Calculated properties

At the hybrid DFT (HSE06) level, CaMg5Sb4 in P-3m1 shows a calculated Eg^dir of 1.90 eV. At the r2SCAN+U level, TaVO4 in P21/c shows a ratio of bulk modulus to shear modulus of 2.09, a longitudinal speed of sound of 7.11 km s⁻¹, a S-wave velocity VS of 3.84 km s⁻¹, a vm of 4.29 km s⁻¹, a θD of 571 K and a theoretical minimum κL of 1.7 W/(m·K). At the r2SCAN+U level, Sr3Co2NbO9 in C2 shows an energy offset ΔE to the next same-spin valence band of 0.36 eV. According to DFT (r2SCAN), CsRbGeSeS2 in C2/m has a bandgap (r2SCAN, SOC not included) of 2.40 eV. According to r2SCAN and HSE06, Gd3Lu5O12 in P1 (remark: signs depend on the cell's orientation) has a piezoelectric stress constant (e11) of 0.04 C/m2, a piezoelectric stress constant (e12) of 0.03 C/m2, a piezoelectric stress constant (e13) of 0.05 C/m2, a piezoelectric stress constant (e14) of 0.00 C/m2, a piezoelectric stress constant (e15) of 0.00 C/m2 and a piezoelectric stress constant (e16) of 0.01 C/m2. At the r2SCAN+rVV10 level, trigonal La2O3(0001)/orthorhombic BaB2Se6(001) shows a separation work of 0.43 J m⁻², a closest atomic contact across the interface of 2.65 Å and an interface dipole (ID) of -0.73 eV. According to DFT (r2SCAN), RbLaF4 in Pnma has a V/N of 16.8 Å³ per atom. Experimentally, it has a volume of 16.84 Å³/atom (295 K, diffraction). According to DFT (r2SCAN), PbPtS2Se2 in Imm2 has a calculated density of 6.754 g/cm^3, an average nearest-neighbor distance ⟨dNN⟩ of 2.493 Å, a unit cell dimension a of 7.326 Å, a b-axis lattice constant of 7.874 Å, a unit cell dimension c of 10.64 Å and an average distance from the Pb site to its 6 nearest neighbors of 2.752 Å. According to DFT (r2SCAN), Ga4Al3Sb7 in R3m has a hole eff. mass (directional harmonic avg.) of 0.119 mₑ. According to PET-OMAD-S (machine-learned potential), La4IrSeS2 in P2/m has an E_f of -1.71 eV per atom. At the DFT (r2SCAN) level, HfRhZnAl in F-43m (remark: metallic, and in good metals electrons carry most of the heat) shows a ratio of bulk modulus to shear modulus of 4.16, a longitudinal speed of sound of 4.64 km s⁻¹, a S-wave velocity VS of 1.98 km s⁻¹, a vm of 2.24 km s⁻¹, a θD of 267 K and a theoretical minimum κL of 0.77 W/(m·K). According to DFT (r2SCAN), Sc6Ru5Au in Immm has an elastic modulus c44 of 53.4 GPa, an elastic modulus c55 of 82.9 GPa and an elastic modulus c66 of 53.0 GPa. At the DFT (r2SCAN) level, Ba2Pt6GeSb in R-3m shows a Vzz(Ba) of -6.77 ×10²¹ V/m², an EFG asymmetry parameter η at the Ba site of 0.00, an abs(CQ) for Ba of 38.7 MHz, a highest nuclear quadrupole resonance frequency of barium of 19.3 MHz, a Vzz(Ge) of -10.6 ×10²¹ V/m² and an EFG asymmetry parameter η at the Ge site of 0.00. According to DFT (r2SCAN), Mn2IrPd2Cu in P4/mmm has a magnetization M of 0.00 μB per atom. According to hybrid DFT (HSE06), interstitial Te in SrGeTeO6 in P312 has a (+3/+4) CTL above the VBM of 2.00 eV, a (+3/+4) CTL below the CBM of 3.13 eV, a (+2/+3) CTL above the VBM of 2.09 eV, a (+2/+3) CTL below the CBM of 3.04 eV, a (+1/+2) CTL above the VBM of 3.17 eV and a (+1/+2) CTL below the CBM of 1.96 eV. At the DFT (r2SCAN) level, KHO in Cmc21 shows a V/N of 13.6 Å³ per atom. Experiment gives KHO (P21/c) a volume of 14.04 Å³/atom (diffraction). According to DFT (r2SCAN), La5Zn2Ge in I4/mcm has a resistivity–mean free path product along the worst axis of 50.5 ×10⁻¹⁶ Ω m² and a transport spin polarization Pt of -8 %. According to DFT (r2SCAN), LaHfNbO6 in P-31c has an rms thermal displacement of O atoms parallel to c at 298 K of 0.092 Å and a root-mean-square displacement of oxygen perpendicular to the c axis at 298 K of 0.089 Å. At the r2SCAN+U level, Cr4WF12 in I4/mmm shows a Vzz(Cr) of 5.07 ×10²¹ V/m², an EFG asymmetry parameter η at the Cr site of 0.49, an abs(CQ) for Cr of 18.4 MHz, a highest nuclear quadrupole resonance frequency of chromium of 9.57 MHz, a Vzz(W) of -3.48 ×10²¹ V/m² and an EFG asymmetry parameter η at the W site of 0.00. At the DFT (r2SCAN) level, Ta2SiH in I4/mcm shows a Vzz(H) of 0.09 ×10²¹ V/m², an EFG asymmetry parameter η at the H site of 0.00, an abs(CQ) for H of 0.0065 MHz and a highest nuclear quadrupole resonance frequency of hydrogen of 0.0048 MHz. According to r2SCAN+rVV10 shifted to the HSE06 gap, Ga2SeS in P-3m1 has a calculated offset of the absorption onset above the band gap of 0.32 eV, a direct optical absorption onset E_onset at 10 μm⁻¹ of 3.73 eV, an absorption coefficient at 589 nm from direct transitions of 0.00 per μm and an ideal PCE at 0.5 μm absorber thickness (direct transitions only) of 11.3 %. According to r2SCAN+U+rVV10, TlMo2O2Cl7 in Pmmn has a compression modulus of 16 GPa. According to r2SCAN+rVV10, LiTlTcCl6 in P-31c has an avg. Bader vol. (Li) of 3.5 Å3, an avg. Bader vol. (Tl) of 32.4 Å3, an avg. Bader vol. (Tc) of 12.4 Å3 and an avg. Bader vol. (Cl) of 30.6 Å3. According to r2SCAN+rVV10, Ca3Ga2Bi4 in C2/c has an orbital-resolved DOS at EF for Ca 3d (eV⁻¹ per Ca atom) of 0.016, an orbital-resolved DOS at EF for Ga 4s (eV⁻¹ per Ga atom) of 0.028, an orbital-resolved DOS at EF for Ga 4p (eV⁻¹ per Ga atom) of 0.008, an orbital-resolved DOS at EF for Bi 6s (eV⁻¹ per Bi atom) of 0.002 and an orbital-resolved DOS at EF for Bi 6p (eV⁻¹ per Bi atom) of 0.028. According to DFT (r2SCAN), SrZrRh in P4/nmm (remark: metallic, and in good metals electrons carry most of the heat) has a ratio of bulk modulus to shear modulus of 2.66, a longitudinal speed of sound of 3.48 km s⁻¹, a S-wave velocity VS of 1.74 km s⁻¹, a vm of 1.96 km s⁻¹, a θD of 194 K and a theoretical minimum κL of 0.43 W/(m·K). According to r2SCAN+rVV10 with HSE06 band edges, the B32 LiGa(100)/cubic InSb(100) interface (remark: this method failed a lab check: a barrier's change between two metals on one substrate) has an n-type Schottky barrier of 0.00 eV and a p-type Schottky barrier of 0.09 eV. At the r2SCAN+rVV10 level, ZnPt3O8 in R-3m shows a Pt-site μ_spin magnitude (incl. SOC) of 0.17 μB and a net spin magnetic moment including spin–orbit interaction of 1.88 μB per formula unit. At the DFT (r2SCAN) level, InGaS3 in P61 shows a strongest infrared line wavenumber of 341 cm⁻¹, an IIR of the strongest band of 354 km/mol, a total IR intensity of 1657 km/mol and a maximum polar LO phonon wavenumber of 392 cm⁻¹. According to DFT (r2SCAN), HfPt7Ge2 in I4/mmm has a 4p orbital population per Ge atom (occupied states) of 2.8 and a centre of gravity of the occupied Ge 4p states with respect to the Fermi energy of -5.17 eV. At the r2SCAN+rVV10 with HSE06 band edges level, Pr on Pd's site in Ta2PdS6 in C2/m (in the growth that favours it most) shows an E_form (EF at midgap) of 2.77 eV. According to DFT (LDA), a (001)-oriented film of CuSn2 (approximately 12 Å thick, with Al on the outermost Sn sites) has a calculated VBM–CBM gap of 0.00 eV. At the DFT (r2SCAN) level, Zr8In in I4/mmm shows a Drude plasma energy ħΩ_p of 2.80 eV, a root mean square (RMS) electron velocity on the Fermi surface of 2.76 ×10⁵ m/s, a ρ0 × λ of 18.5 ×10⁻¹⁶ Ω m², a lowest plasma frequency ωp of 2.65 eV, a maximum plasma frequency of 2.87 eV and a ρ0λ along the best axis of 17.9 ×10⁻¹⁶ Ω m².